DFT results

- PtPd3 in I4/mmm: r2SCAN bulk resistivity at room temperature 13 micro-ohm cm
- Ti2Nb2CN3 in P2/m: r2SCAN bulk resistivity at room temperature 39 micro-ohm cm
- Ni2LaGeAs in P4/nmm: r2SCAN bulk resistivity at room temperature 25 micro-ohm cm
- AuCuSi in F-43m: PBEsol bulk resistivity at room temperature 8 micro-ohm cm
- Mo6WV in P4/mmm: r2SCAN bulk resistivity at room temperature 7 micro-ohm cm
- Dy3La2Ge4 in P21/c: r2SCAN bulk resistivity at room temperature 264 micro-ohm cm
- Si3C in P-4m2, +1.6% biaxial strain in the (001) plane, other dimensions held: PBEsol (remark: doubtful) bulk resistivity at room temperature 54 micro-ohm cm
- AlPd2La in Pmmn, on the lattice of SrPd2Al: r2SCAN bulk resistivity at room temperature 38 micro-ohm cm
- ordered W0.5Mo0.5Rh in Cmmm: PBEsol bulk resistivity at room temperature 7 micro-ohm cm
- ordered Ta0.5Nb0.5Mn in P4/mmm: PBEsol + spin-orbit coupling bulk resistivity at room temperature 6 micro-ohm cm
- TaCaN2 in R-3m: r2SCAN bulk resistivity at room temperature 61 micro-ohm cm
- ZnSr3 in P4/mmm: PBEsol bulk resistivity at room temperature 27 micro-ohm cm
- NiSmSi2 in Cmcm: r2SCAN bulk resistivity at room temperature 19 micro-ohm cm
- L12 Al3Hf: PBEsol + spin-orbit coupling bulk resistivity at room temperature 8 micro-ohm cm [experiment: Al3Hf (I4/mmm): resistivity 16.8 μΩ cm (293 K)]
- TiTe2 in R-3m: r2SCAN bulk resistivity at room temperature 91 micro-ohm cm [experiment: TiTe2 (P-3m1): resistivity 439 μΩ cm (single crystal, 295 K)]
- Cu7Rh in P4/mmm: r2SCAN bulk resistivity at room temperature 6 micro-ohm cm
- Sc4As3Te in Cmmm: PBEsol bulk resistivity at room temperature 18 micro-ohm cm
- WMoB in Cmcm, on the lattice of NbWB: PBEsol bulk resistivity at room temperature 19 micro-ohm cm
- SnPdY in P-62m: r2SCAN bulk resistivity at room temperature 29 micro-ohm cm
- MoVGe4 in Cmmm: r2SCAN bulk resistivity at room temperature 21 micro-ohm cm
- VTi3C2Si2 in P3m1, on the lattice of Ti3VC2Ge2: PBEsol bulk resistivity at room temperature 32 micro-ohm cm
- W2VN3 in Cm: PBEsol bulk resistivity at room temperature 15 micro-ohm cm
- ordered W0.75Mo0.25 in P2/m: r2SCAN bulk resistivity at room temperature 5 micro-ohm cm
- Ti2Ge in P-62m: r2SCAN bulk resistivity at room temperature 36 micro-ohm cm